DFT-r2SCAN predicts that tetragonal LaY2In (P4/mmm) has a net magnetic moment of 0.4 μB per atom.
DFT-r2SCAN predicts that tetragonal WSiC2 (P-4m2) (remark: doubtful: it includes the strain energy of another functional's geometry) has a formation energy of 0.2 eV per atom.
DFT-r2SCAN gives tetragonal Ti2Cd (I4/mmm) (-0.8% isotropic strain within the (001) plane) a lowest optical phonon at the zone centre (negative if imaginary) of 104.0 cm⁻¹.
DFT-r2SCAN gives cubic MgPdPb (F-43m) a density of 8.43 g/cm³, an energy above competing phases of 77 meV/atom, a cohesive energy of 3.28 eV/atom and a states at Fermi level of 0.42 per eV per atom.
DFT-PBEsol predicts that orthorhombic AlNbO4 (Pbcn) (+2.4% biaxial strain in (001), no Poisson relaxation) has a mean electron effective mass of 1.04 electron masses.
DFT-PBEsol gives hexagonal YC2 (P6/mmm) an elastic constant C13 of 168.0 GPa, an elastic constant C33 of 380.8 GPa, an elastic constant C44 of 193.6 GPa, a Drude plasma energy (mean over directions) of 7.755 eV, a Drude plasma energy (in the basal plane) of 8.117 eV and a Drude plasma energy (along c) of 6.974 eV.
DFT-r2SCAN predicts that tetragonal CeLu2Si2C (P4/mmm) has a density of 7.41 g/cm³, an energy above competing phases of 135 meV/atom, a cohesive energy of 5.51 eV/atom and a states at Fermi level of 0.63 per eV per atom.
DFT-r2SCAN predicts that trigonal TaMo2 (P-3m1) has a volume of 16 Å³ per atom.
DFT-PBEsol predicts that hexagonal KAs4O6Br (P6/mmm) has a lowest optical phonon at the zone centre (negative if imaginary) of 26.32 cm⁻¹.
DFT-r2SCAN predicts that CsLiSO3·2H2O (Cm) has a formation energy of -1.5 eV per atom.
DFT-r2SCAN gives tetragonal KAlGe (P4/nmm) a density of 3.02 g/cm³, an energy above competing phases of -85 meV/atom, a cohesive energy of 3.05 eV/atom and a states at Fermi level of 0.15 per eV per atom.
DFT-PBEsol predicts that tetragonal RhIrAl2 (P4/mmm) has a density of 10.93 g/cm³, a mean distance to the nearest neighbour of 2.577 Å, a lattice constant a of 2.981 Å, a lattice constant c of 5.967 Å and a mean distance from the Ir site to its 8 nearest neighbours of 2.593 Å.
DFT-r2SCAN predicts that monoclinic AuAc3O6 (P2/m) has an energy to give off O2 of 2.33 eV per molecule and a mass that the first step gives off as O2 of 2.5 %.
r2SCAN+U gives hexagonal VO (P6_3/mmc) a formation energy of -2.1 eV per atom. As measured, VO (Fm-3m) has a formation enthalpy of -432 kJ/mol (298 K).
DFT-r2SCAN predicts that rhombohedral BiInTeSe2 (R3m) has a volume of 30 Å³ per atom.
DD-r2SCANH with spin-orbit coupling predicts that ZnC4O4 (C2/m) has an excess of the least direct gap over the band gap by DD-r2SCANH of 0.59 eV.
DFT-HSE06 gives ferroelectric KH2PO4 a computed band gap of 7.2 eV. When KH2PO4 (I-42d) is measured, the band gap is 7.0 eV (298 K).
DFT-r2SCAN predicts that Na2LiVO4 (I-42m) has a net magnetic moment of 0.0 μB per atom.
DFT-PBEsol gives Ti substituting for V in a sheet of VSe2 (under +1.6% of biaxial strain in its plane, 1 in 12) (remark: not the ground state) a work function of 5.1 eV.
DFT-r2SCAN predicts that cubic MgNi5 (F-43m) has a largest atomic moment of 0.88 μB, a magnetisation of 0.44 T, a size of the spin polarisation at Fermi level of 70 % and a lead of parallel spins over the best other order of 15.7 meV per magnetic atom.
DFT-PBEsol gives tetragonal Pt2Si (I4/mmm) (+3% isotropic strain within the (001) plane) a lowest optical phonon at the zone centre (negative if imaginary) of 157.7 cm⁻¹.
a fit to the RPA's screening (on r2SCAN's bands) predicts that monoclinic AgSbP2Se6 (P2_1) has an inverse range of the screening of 1.22 Å⁻¹.
r2SCAN+rVV10 gives RbKAuAs (Pmmn) a volume of 30 Å³ per atom.
DFT-PBE predicts that C11b Cr2Al has a net magnetic moment of 0.0 μB per atom.
DFT-PBE predicts that cubic Ba2CuTaO6 (Fm-3m) has a density of 7.54 g/cm³, an energy above competing phases of 65 meV/atom and a cohesive energy of 5.73 eV/atom.
DFT-PBE predicts that fluorite-type CoSi2 (Fm-3m) (at 20 GPa) has a volume of 12 Å³ per atom. Measurements on CoSi2 (Fm-3m) at ambient pressure find a volume of 12.87 Å³/atom (diffraction).
PET-OMat-S (machine-learned potential) predicts that trigonal ordered Mo0.5W0.5C (P-3m1) has a formation energy of 0.0 eV per atom.
DFT-PBEsol gives RbAgO (I4/mmm) a density of 4.87 g/cm³.
DFT-HSE06 gives tetragonal Ca(SCN)2 (P-4m2) a computed least direct gap of 4.48 eV.
AM05 predicts that hexagonal WC (P-6m2) has a volume of 10 Å³ per atom. Experiment gives WC (P-6m2) a volume of 10.32 Å³/atom (diffraction).
DFT-r2SCAN predicts that trigonal NaVWO6 (P3) has a density of 5.24 g/cm³ and a cohesive energy of 5.80 eV/atom.
DFT-r2SCAN gives Er2Rh3Zn (P-3m1) a density of 11.46 g/cm³, an energy above competing phases of 33 meV/atom and a states at Fermi level of 0.22 per eV per atom.